At the DFT-r2SCAN level, Ag24Au5 (space group #217) shows a volume of 17.7 Å³/atom. At the DFT-HSE06 level, La4Ga2Si3Ge3 (space group #5) shows a volume of 22.8 Å³/atom. At the vdW-DF-cx level, antiperovskite La3InN (space group #221) (biaxial ε∥ = +4.5%, (001) plane) shows a volume of 28.0 Å³/atom. In experiments on unstrained La3InN (Pm-3m), the volume is 26.96 Å³/atom (diffraction). According to DFT-PBEsol, Sr3InO (space group #221) (biaxial ε∥ = +1%, (001) plane) has a volume of 27.4 Å³/atom. At the DFT-r2SCAN level, Pt3InB (space group #166) shows a volume of 16.0 Å³/atom. At the DFT-r2SCAN level, Ca3Ni2Cu2P4 (space group #164) shows a volume of 17.3 Å³/atom. At the r²SCAN+rVV10 level, C28H18N4O8Zn2 (space group P-1) shows a volume of 10.1 Å³/atom. According to SevenNet-0 (machine-learned potential), CsLaPbF6 (space group #143) has a volume of 17.8 Å³/atom.